Calculated properties

Within r²SCAN, Mg2VPd9 [P4/mmm] is found to have a mean net atomic charge of Mg from Bader analysis of 1.61 e, a mean net atomic charge of V from Bader analysis of 1.31 e and a mean net atomic charge of Pd from Bader analysis of -0.50 e.
Y4C5 [Pbam] was studied in r²SCAN, where its avg. Bader vol. (Y) equals 15.4 Å³ and its avg. Bader vol. (C) equals 16.6 Å³.
A sheet of Hf2PtSe3Te3 [Cm] (1 layer) was studied in HSE06+D3, where its cleavage energy E_cl equals 0.3 J m⁻².
EuPS3 [P21/c] was studied in HSE, where its computed smallest valence-to-conduction band separation at the same k-point equals 2.77 eV.
ordered In0.5Al0.5BP2 [I-42m] was studied in r²SCAN, where its v_t (polycrystal) equals 4.507 km s⁻¹ and its elastic Debye temperature θ_D equals 580.6 K.
Ga2SeS2 [Cc] (at 600 K) was studied in r²SCAN, where its a-axis κ_ph within one 100 nm crystallite equals 1.8 W/m·K, its grain-interior phonon thermal conductivity parallel to b at 100 nm grain size equals 1.6 W/m·K and its lattice thermal conductivity along the c axis within a single 100 nm grain equals 2.6 W/m·K.
CsCl-type AuMg ((001) biaxial strain, ε = +1.5%) was studied in r²SCAN (remark: without LO-TO splitting), where its highest optical phonon frequency at Γ equals 197 cm^-1.
Within r2SCAN+rVV10, BaSn3O4 [P-62c] is found to have a mean atomic volume of 19 Å³ per atom.
Within r²SCAN, LaIn2Ge [P4mm] is found to have an interband imaginary permittivity ε″ at 3 eV of 22 and an interband imaginary permittivity ε″ at 5 eV of 7.1.
The (10-11) surface of ScZr2N3 [P-3m1] (top layer half a plane of N, then Zr, N and Sc) was studied in r²SCAN, where its workfunction equals 3.0 eV.
Rb2PdPt2S4 [Fmmm] was studied in r2SCAN+rVV10, where its conduction-band effective mass equals 1.20 mₑ.
RbPrCr2O8 [P-3m1] was studied in r²SCAN, where its avg. Bader vol. (Rb) equals 27.0 Å³, its avg. Bader vol. (Pr) equals 18.5 Å³, its avg. Bader vol. (Cr) equals 7.4 Å³ and its avg. Bader vol. (O) equals 19.5 Å³.
Within r²SCAN, Mg16Al13 [R3m] is found to have a resistivity × MFP, worst axis of 22.8 ×10⁻¹⁶ Ω m².
Ba3SiBr2 [Immm] was studied in r2SCAN+rVV10, where its Ba 5d PDOS at E_F (states/eV/Ba atom) equals 0.085, its Si 3p PDOS at E_F (states/eV/Si atom) equals 0.33 and its Br 4p PDOS at E_F (states/eV/Br atom) equals 0.002.
Within r²SCAN, a neutral N vacancy defect (VN) (site 6 of 6) in HfZr4TiN6 [P3m1] (36-atom simulation cell) is found to have a N(E) within ~0.4 eV of E_F of 0.347 states/eV per atom.
rock-salt RbH [Fm-3m] was studied in PET-MAD (a learned potential that was trained on r2SCAN), at its own relaxed structure and not DFT's, where its formation energy equals -0.3 eV per atom. In experiments on RbH (Fm-3m), the formation enthalpy is -52.3 kJ/mol (powder, tabulated standard enthalpy of formation).
CeFeH5 [Immm] was studied in r²SCAN, where its interband imaginary permittivity ε″ at 3 eV equals 5.2 and its interband imaginary permittivity ε″ at 5 eV equals 6.4.
Within GFN1-xTB (tight binding), diamond-cubic germanium is found to have a N(E) within ~0.4 eV of E_F of 0.079 states/eV per atom.
Within r²SCAN, BaNdV2O5 [P4/mmm] (remark: doubtful: the run may have ended in a false, metastable or unconverged electronic or spin state) is found to have a N(E) within ~0.2 eV of E_F of 0.677 states/eV per atom, a spin polarization near E_F of 85.85 % and a maximum spin magnetic moment on a single atom of 2.895 Bohr magnetons.
Within r2SCAN+rVV10, K2Pa2Te5 [Cmce] is found to have an opposite-spin valence band edge below the VBM of 0.50 eV and an absolute difference between majority- and minority-spin CBM energies of 0.39 eV.
Within r2SCAN+U+rVV10, RbCuMn2Cl8 [P-3] is found to have an EFG V_zz (Rb) of 0.72 ×10²¹ V/m², a Rb-site field-gradient asymmetry parameter of 0.00, a magnitude of the Rb quadrupole coupling constant of 2.34 MHz, a highest NQR transition frequency for Rb of 1.17 MHz, an EFG V_zz (Cu) of -0.44 ×10²¹ V/m² and a Cu-site field-gradient asymmetry parameter of 0.00.
AgMn2InS4 [I-42m] was studied in r²SCAN, where its rms displacement of Ag along c at 298 K equals 0.175 Å, its r.m.s. amplitude of thermal vibration of Ag transverse to the c-axis at T = 298 K equals 0.169 Å, its rms displacement of Mn along c at 298 K equals 0.125 Å, its r.m.s. amplitude of thermal vibration of Mn transverse to the c-axis at T = 298 K equals 0.124 Å, its rms displacement of In along c at 298 K equals 0.112 Å and its r.m.s. amplitude of thermal vibration of In transverse to the c-axis at T = 298 K equals 0.120 Å.
LaAu3F12 [R-3c] was studied in r²SCAN, where its G equals 10.4 GPa, its elastic modulus (E) equals 28.3 GPa, its negative ratio of transverse to axial strain equals 0.36, its mass density equals 5.98 g/cm3, its bulk modulus equals 29.8 GPa and its A^U equals 2.5.
Within r2SCAN+rVV10, Cs3PaSe4 [Cmmm] is found to have an energy above the convex hull of 0.0 meV per atom, a cohesive energy per atom of 4.05 eV per atom, a mass density of 5.07 g/cm3 and a SOC-corrected formation energy of -1.555 eV per atom.